Values from experiment

As measured, Gd2CuO4 (I4/mmm, 14 atoms per cell, 295 K, X-ray diffraction) is found to have a conventional cell volume of 179.9 Å³.
Li3Sb (Fm-3m, 16 atoms per cell, powder) was studied experimentally, and its conventional cell volume equals 283.9 Å³.
YbPO4 (xenotime, I41/amd, Z = 4, single crystal, single-crystal X-ray diffraction) was studied experimentally, and its conventional cell volume equals 276.4 Å³.
Mg3Bi2 (D5_2 (La2O3 type), P-3m1, 5 atoms per cell) was studied experimentally, and its conventional cell volume equals 139.5 Å³.
As measured, BaCo2(PO4)2 (R-3, hexagonal axes, Z = 3) is found to have a conventional cell volume of 474 Å³.
As measured, YZnPd2 (P63/mmc, Z = 2, X-ray diffraction) is found to have a conventional cell volume of 147.6 Å³.
As measured, Ho3Si3O10F (P21/c, 68 atoms per cell, diffraction) is found to have a conventional cell volume of 836.6 Å³.
InGaZn4O7 (P63/mmc, Z = 2, single crystal, single-crystal XRD) was studied experimentally, and its conventional cell volume equals 307.5 Å³.
Lu2Ge2O7 (P41212, 44 atoms per cell, diffraction) was studied experimentally, and its conventional cell volume equals 546.9 Å³.
NbC (Fm-3m, 8 atoms per cell, X-ray diffraction) was studied experimentally, and its conventional cell volume equals 89.13 Å³.
CoC6O4N8H6 (C2/c, Z = 4, 293 K, diffraction) was studied experimentally, and its conventional cell volume equals 1005 Å³.
As measured, TiN (B1, Fm-3m, 8 atoms per cell) is found to have a conventional cell volume of 76.77 Å³.